## triclinic Mg4In2Sn3 (P-1)
r2SCAN meta-GGA results
interband ε2 at 3 eV: 8.7
interband ε2 at 5 eV: 1.7

## VCu (Pm-3m)
HSE06 hybrid DFT results
formation energy from the elements: 0.35 eV/atom

## tetragonal Mn2CoZn (P4mm)
r2SCAN meta-GGA results
magnetic moment: 0.25 μB per atom

## tetragonal ordered HfGe0.5Si0.5Te (P-4m2)
r2SCAN meta-GGA results
formation energy from the elements: -0.77 eV/atom

## Sc4RhPd2In (R-3m)
r2SCAN meta-GGA results
width of the energy range where the principal components of Re ε differ in sign: 0.00 eV
average interband ε₂ between 800 and 2500 nm: 36

## tetragonal KSb4F13 (I-4)
r2SCAN meta-GGA results
remark: signs depend on the cell's orientation
second-order NLO tensor element d31: 0.22 pm/V
second-order NLO tensor element d14: 0.14 pm/V

## tetragonal CeCo4B4 (P42/nmc)
r2SCAN meta-GGA results
R at λ = 450 nm: 53 %
R at λ = 550 nm: 56 %
R at λ = 633 nm: 57 %
R at λ = 650 nm: 58 %

## ZnBe2S3 (Fdd2), Be vacancy, site 8a at 0 0 0.5, in the growth that favours it most
r2SCAN with HSE06 band edges results
remark: further charges may be stable
E_form at the VBM (q = +2): 1.49 eV
E_form at the VBM (q = 0): 2.65 eV
E_form at the VBM (q = -1): 3.37 eV
E_form at the VBM (q = -2): 4.90 eV

## tetragonal LaCo2B2C (I4/mmm)
r2SCAN meta-GGA results
EFG Vzz (C): -1.78 ×10²¹ V/m²
EFG asymmetry parameter η at the C site: 0.00

## Co2NbSn (Fm-3m)
r2SCAN meta-GGA results
rms vibrational amplitude of cobalt along a single axis at T = 298 K: 0.072 angstrom
rms vibrational amplitude of niobium along a single axis at T = 298 K: 0.062 angstrom
rms vibrational amplitude of tin along a single axis at T = 298 K: 0.064 angstrom

## W2Mo3Si3 (Ibam), (101) surface
r2SCAN meta-GGA results
work function: 4.51 eV

## triclinic Cu3Nb2O8 (P-1)
r2SCAN meta-GGA results
remark: not the ground state
maximum local spin moment: 0.681 Bohr magnetons
observed: ordered moment 0.89 μB (for Cu, the larger of two copper sites' moments, at 1.6 K, by neutron diffraction, on a powder)

## Na3CuGa4Si8O24 (P2)
HSE06 hybrid DFT results
calculated band gap including spin-orbit coupling: 3.49 eV

## orthorhombic Mo4N3 (Imm2)
r2SCAN+rVV10 results
magnetic moment: 0.00 μB per atom

## monoclinic CuTe2Cl (P21/c)
r2SCAN+rVV10 results
average QTAIM atomic volume of Cu: 15.1 Å^3
average QTAIM atomic volume of Te: 33.4 Å^3
average QTAIM atomic volume of Cl: 27.1 Å^3

## tetragonal ZrTa2Mo (P4/mmm)
PET-OMat-S (machine-learned potential) results
C44: 27.60 GPa
Hill-averaged Poisson ratio: 0.382
aggregate compressional wave velocity VP: 4.081 km s⁻¹
transverse sound velocity vt of the polycrystalline aggregate: 1.782 km s⁻¹
Debye temperature from elastic constants: 225.5 K

## orthorhombic Ta2CrFe (Cmcm)
r2SCAN meta-GGA results
interband ε2 at 0.5 eV: 91
interband ε2 at 0.75 eV: 64
interband ε2 at 1 eV: 49
interband ε2 at 1.25 eV: 42
interband ε2 at 1.5 eV: 35
interband ε2 at 2 eV: 32

## β-Li3TaO4 (C2/c), ε_[100] = -2%, uniaxial
r2SCAN meta-GGA results
calculated Eg: 5.08 eV
observed: unstrained Li3TaO4 (C2/c): smallest direct gap 4.85 eV (diffuse reflectance)

## TiMn2Sb (Fm-3m), (110) surface, 6.4 Å film
vdW-DF2 results
remark: doubtful
work function: 4.02 eV

## beta-Al2TiO5
r2SCAN shifted to the HSE06 gap results
refractive index along the a axis at 589 nm: 1.89
refractive index nb at 589 nm: 1.96
refractive index at 589 nm for light polarized along c: 2.00
observed: refractive index 2.025 (at 589 nm, least principal value), refractive index 2.04 (orthorhombic, at 589 nm, greatest principal value)

## cubic Li3Pt (Fm-3m), neutral point defect V_Pt
r2SCAN with the RPA's correction results
Pt vacancy formation energy with RPA correction: 1.61 eV

## cubic YMgFe4 (F-43m)
r2SCAN meta-GGA results
average QTAIM atomic volume of Y: 15.1 Å^3
average QTAIM atomic volume of Mg: 6.3 Å^3
average QTAIM atomic volume of Fe: 18.1 Å^3

## Ag2ScSn (P4/mmm)
PET-OMat-S (machine-learned potential) results
lowest Γ-point phonon frequency excluding acoustic modes (imaginary reported as negative): 72.51 cm-1

## monoclinic GaAl2As3 (Cc)
r2SCAN meta-GGA results
gravimetric heat capacity at constant volume (298 K): 0.385 kJ/(kg K)